Laboratory data

| compound | unit cell volume, experimental |
|---|---|
| K2U3I4O20 (P-1, Z = 1, 293 K, diffraction) | 472 Å³, or 16.28 Å³ per atom |